Simulation summary

1. Cu2HfSe2S in C2/m: r2SCAN theoretical min. direct gap 0.90 eV, theoretical E_g^SOC 0.82 eV
2. N2O3 in P212121: HSE06 theoretical min. direct gap 2.79 eV, theoretical E_g^SOC 2.73 eV
3. α-Fe2O3 in R-3c: HSE06 theoretical min. direct gap 3.45 eV; vs measured: smallest direct gap 2.58 eV (corundum, photoelectrochemical spectral response)
4. Ca2LaCu2GaO7 in P1: HSE06 theoretical min. direct gap 3.06 eV
5. BiIn2RuO8 in Cmmm: HSE06 theoretical min. direct gap 1.57 eV
6. CeYZn2As2O2 in P4mm: HSE06 theoretical min. direct gap 1.58 eV
7. Cu2C3N3H5I2 in P-1: HSE06 theoretical min. direct gap 3.37 eV, theoretical E_g^SOC 3.23 eV, theoretical minimum direct band gap with spin-orbit coupling 3.28 eV
8. RbNdSe4 in P4/nbm: HSE06 (remark: 4f levels left out) theoretical min. direct gap 2.12 eV
9. marcasite-type FeP2 in Pnnm: r2SCAN theoretical min. direct gap 0.90 eV
10. SrHg(SeO3)2 in R-3: HSE06 theoretical min. direct gap 3.82 eV, theoretical E_g^SOC 3.59 eV, theoretical minimum direct band gap with spin-orbit coupling 3.82 eV
11. K2Cu3Ge5O14 in P-1: r2SCAN+U theoretical min. direct gap 2.31 eV
12. La3GdO4Cl4 in Pmm2: HSE06 theoretical min. direct gap 5.75 eV
13. germanium diiodide (GeI2) in P63mc: HSE06 theoretical min. direct gap 2.62 eV, theoretical E_g^SOC 2.43 eV, theoretical minimum direct band gap with spin-orbit coupling 2.43 eV; vs measured: GeI2 (P-3m1): band gap 2.59 eV (optical measurement)
14. BaPb2BrF5 in P4/nmm: HSE06 theoretical min. direct gap 4.49 eV, theoretical E_g^SOC 4.00 eV, theoretical minimum direct band gap with spin-orbit coupling 4.15 eV
15. Ba2Sr4Au3Bi3 in I4/mmm: HSE06 theoretical min. direct gap 1.03 eV
16. Ba4As2BrCl in P2/m: HSE06 theoretical min. direct gap 1.71 eV, theoretical E_g^SOC 1.68 eV
17. Cs2PbPdCl6 in Fm-3m: HSE06 theoretical min. direct gap 1.58 eV
18. lead squarate (PbC4O4) in I41/amd: HSE06 theoretical min. direct gap 4.83 eV, theoretical E_g^SOC 4.29 eV, theoretical minimum direct band gap with spin-orbit coupling 4.69 eV
19. germanium monoxide (GeO) in P212121: HSE06 theoretical min. direct gap 1.68 eV, D_calc 4.67 g/cm³, signed distance to the hull of all other phases (positive above) 177 meV/atom
20. Mg2RhH5 in P4/nmm: HSE06 theoretical min. direct gap 2.52 eV
21. MgZnO2 in P3m1: HSE06 theoretical min. direct gap 3.53 eV, D_calc 4.26 g/cm³, signed distance to the hull of all other phases (positive above) 42 meV/atom; vs measured: MgZnO2 (alloy, P63mc): band gap 4.5 eV (film)
22. C14H11NO4S in P-1: HSE06 theoretical min. direct gap 3.32 eV, theoretical E_g^SOC 3.32 eV
23. SrPd(SeO3)2 in C2/c: HSE06 theoretical min. direct gap 3.67 eV, theoretical E_g^SOC 3.32 eV
24. Cu2CdSnTeS3 in Cm: HSE06 theoretical min. direct gap 0.87 eV, theoretical E_g^SOC 0.84 eV